When Li₃Fe₅O₈ (C2/m, #12) is calculated with r2SCAN+U, the theoretical density is 4.70 g/cm³ and the ΔE vs. competing phases is 29 meV per atom.
When double perovskite Sr₂ScTaO₆ (P2₁/c, #14) is calculated with PBEsol, the mean atomic volume is 12.9 Å³/atom.
We ran r2SCAN+rVV10 on Cs₂Ba₃I₈ (C2, #5) and found that its theoretical band gap is 3.99 eV.
We ran PBE on Ag₂Te (Cmcm, #63) and found that its mean atomic volume is 28.2 Å³/atom. Experiment gives Ag2Te (P21/c) a volume of 22.61 Å³/atom (diffraction).
When Pd₆Pt₉P₂ (R3̄, #148) is calculated with r2SCAN, the mean atomic volume is 15.2 Å³/atom.
When PuCrH₈ (P4/nnc, #126) is calculated with r2SCAN, the theoretical density is 6.80 g/cm³, the ΔE vs. competing phases is 133 meV per atom and the cohesion energy is 2.65 eV per atom.
We ran r2SCAN+rVV10 on Ba₃PtI₄ (P6₃/m, #176) and found that its mean atomic volume is 39.0 Å³/atom.
When RbGdHgS₃ (Cmcm, #63) is calculated with r2SCAN, the maximum local moment m_max is 6.96 μ_B, the magnetic polarization J is 0.00 T and the energy by which FM order is favored over the best competing order is -2 meV per magnetic atom.
When Zn₃Be₂O₅ (Cmc2₁, #36) is calculated with PBE, the ΔHf is -1.91 eV per atom.
We ran HSE06 on SbBO₃ (P2₁, #4) and found that its theoretical band gap is 4.92 eV.
We ran PBEsol on LiAsO₃ (R3̄c, #167) and found that its single-crystal elastic constant C33 is 76.95 GPa, its single-crystal elastic constant C44 is 18.82 GPa, its isotropic Poisson ratio (VRH) is 0.268, its longitudinal sound speed in the polycrystalline material is 4.490 km/s, its transverse acoustic velocity vT in polycrystalline form is 2.528 km/s and its Debye temperature derived from elastic moduli is 376.4 K.
When cubic perovskite CsHgF₃ is calculated with self-consistent phonons (a learned potential corrected by r2SCAN, on DFT's structure as the potential relaxed it when warm), the SCPH phonon free energy at 300 K using a machine-learned potential corrected to r2SCAN is -44.5 meV per atom and the anharmonicity metric σA (SCPH, T = 300 K, relaxed with an MLFF corrected to the r2SCAN level) is 0.4.
We ran r2SCAN+rVV10 on chalcopyrite CuBSe2 (I-42d) and found that its conduction-band density of states effective mass is 0.45 m_e, its m*e along the lightest axis is 0.36 m_e, its maximum directional electron effective mass is 0.75 m_e, its splitting between the lowest and next conduction bands at the conduction band minimum is 0.70 eV, its DOS effective mass md* for holes is 0.54 m_e and its mh* along the lightest direction is 0.43 m_e.
We ran LDA on In3PSb2 (Imm2) and found that its ΔHf is -0.12 eV per atom.
We ran PBE on Ti₂AlC MAX phase(112̄0) (P6₃/mmc, #194) (4.6 Å film) and found that its average distance from each atom to its closest neighbor is 2.218 angstrom, its slab thickness between the outermost nuclei is 2.936 angstrom and its shortest nearest-neighbor distance is 2.015 angstrom.
When an ultrathin sheet of BiSbSe₂I₂ (P2₁/m, #11) (1 layer) is calculated with PBE+D3(BJ), the energy of cleavage is 0.38 J m-2.